Computed values

Experimentally, Fe3Th7 (P63mc) has a Sommerfeld coefficient of 52.7 mJ/(mol K²) (by heat capacity, on a polycrystal). When hexagonal Fe₃Th₇ (P6₃mc, hexagonal) is calculated with r²SCAN, the E_above_hull is 73 meV per atom, the cohesive energy is 5.48 eV atom⁻¹, the Fermi-level density of states is 1.03 per eV per atom, the bare linear specific-heat coefficient γb is 24.2 mJ/(mol K²), the density is 11.77 g/cc and the DFT+SOC formation energy is 0.061 eV atom⁻¹.
When tetragonal CdMgSi₂As₄ (I4̄, tetragonal) is calculated with r²SCAN, quasi-harmonic to first order, at constant pressure, with the electrons' part, if any, the Cp(300 K) from r2SCAN is 180.0 J/(mol K).
We ran r²SCAN on Mg2AgIn (P4/mmm) and found that its E_above_hull is 34 meV per atom, its cohesive energy is 2.31 eV atom⁻¹, its Fermi-level density of states is 0.31 per eV per atom, its bare linear specific-heat coefficient γb is 2.92 mJ/(mol K²) and its density is 5.57 g/cc.
When Sr2PdScO6 (P21/c) is calculated with r²SCAN, the E_above_hull is 7 meV per atom, the cohesive energy is 5.28 eV atom⁻¹, the Fermi-level density of states is 0.44 per eV per atom, the bare linear specific-heat coefficient γb is 10.4 mJ/(mol K²) and the density is 5.54 g/cc.
We ran r²SCAN+U on orthorhombic Ni₂MgO₄ (Pbcm, orthorhombic) and found that its E_above_hull is 73 meV per atom, its Fermi-level density of states is 0.014 per eV per atom, its bare linear specific-heat coefficient γb is 0.21 mJ/(mol K²) and its density is 5.44 g/cc.
We ran r²SCAN on δ-Y₂S₃ and found that its vibrational entropy S_vib at T = 50 K is 12.0 J/(mol K), its vibrational entropy S_vib at T = 100 K is 44.0 J/(mol K), its vibrational entropy S_vib at T = 200 K is 105.5 J/(mol K), its vibrational entropy S_vib at T = 298 K is 149.0 J/(mol K), its vibrational entropy S_vib at T = 600 K is 232.5 J/(mol K) and its vibrational entropy S_vib at T = 1000 K is 295.5 J/(mol K).
We ran r²SCAN on tetragonal MgSr₁₅Ba₄ (P4/mmm, tetragonal) and found that its E_above_hull is 26 meV per atom, its cohesive energy is 1.83 eV atom⁻¹, its Fermi-level density of states is 0.62 per eV per atom, its bare linear specific-heat coefficient γb is 29.4 mJ/(mol K²) and its density is 2.78 g/cc.
When tetragonal Ga₂Nb₃ (P4/mbm, tetragonal) is calculated with r²SCAN, the E_above_hull is 0.0 meV per atom, the cohesive energy is 5.44 eV atom⁻¹, the Fermi-level density of states is 0.37 per eV per atom, the bare linear specific-heat coefficient γb is 4.35 mJ/(mol K²) and the density is 8.30 g/cc.
When rhombohedral ZnPtCo₂Sc₄ (R3̄m, rhombohedral) is calculated with r²SCAN, the E_above_hull is 21 meV per atom, the cohesive energy is 4.68 eV atom⁻¹, the Fermi-level density of states is 0.49 per eV per atom, the bare linear specific-heat coefficient γb is 9.28 mJ/(mol K²), the density is 6.85 g/cc and the DFT+SOC formation energy is -0.593 eV atom⁻¹.
We ran r²SCAN on tetragonal PtNi₂Fe (I4/mmm, tetragonal) and found that its E_above_hull is 51 meV per atom, its cohesive energy is 5.10 eV atom⁻¹, its Fermi-level density of states is 0.87 per eV per atom, its bare linear specific-heat coefficient γb is 8.24 mJ/(mol K²), its density is 12.49 g/cc and its DFT+SOC formation energy is -0.188 eV atom⁻¹.
When tetragonal Al₄ZnPt₃Sr₂ (P4̄m2, tetragonal) is calculated with r²SCAN, the E_above_hull is 37 meV per atom, the cohesive energy is 4.52 eV atom⁻¹, the Fermi-level density of states is 0.52 per eV per atom, the bare linear specific-heat coefficient γb is 12.2 mJ/(mol K²), the density is 7.79 g/cc and the DFT+SOC formation energy is -0.862 eV atom⁻¹.
In experiments on MgO (periclase, Fm-3m), the heat capacity is 8.94 cal/(mol K) (298 K). When rhombohedral MgO (R3̄m, rhombohedral) is calculated with r²SCAN, the Cv (T = 50 K) is 1.0 J/(mol K), the Cv (T = 100 K) is 8.4 J/(mol K), the Cv (T = 200 K) is 27.0 J/(mol K), the Cv (T = 298 K) is 36.8 J/(mol K), the Cv (T = 600 K) is 46.0 J/(mol K) and the Cv (T = 1000 K) is 48.4 J/(mol K).
We ran r²SCAN+rVV10 on monoclinic TaCrSe₄ (P2/m, monoclinic) and found that its E_above_hull is 0.0 meV per atom, its cohesive energy is 4.66 eV atom⁻¹, its Fermi-level density of states is 0.14 per eV per atom, its bare linear specific-heat coefficient γb is 1.92 mJ/(mol K²), its density is 6.71 g/cc and its DFT+SOC formation energy is -0.846 eV atom⁻¹.
When a-(SiO₂)₀.₉₀₇(La₂O₃)₀.₀₉₃ is calculated with r²SCAN+rVV10 (remark: a learned potential made the glass), the vibrational entropy S_vib at 300 K is 1.92 k_B per atom and the ZPE is 96.6 meV per atom.
We ran PBEsol+DMFT on trigonal Cr₂TiSiC₄ (P3m1, trigonal) and found that its Sommerfeld parameter γ is 7.992 mJ/(mol K²).
When orthorhombic GaIn₂Co₃Sc₆ (Cmmm, orthorhombic) is calculated with PBEsol+DMFT, the Sommerfeld parameter γ is 28.60 mJ/(mol K²).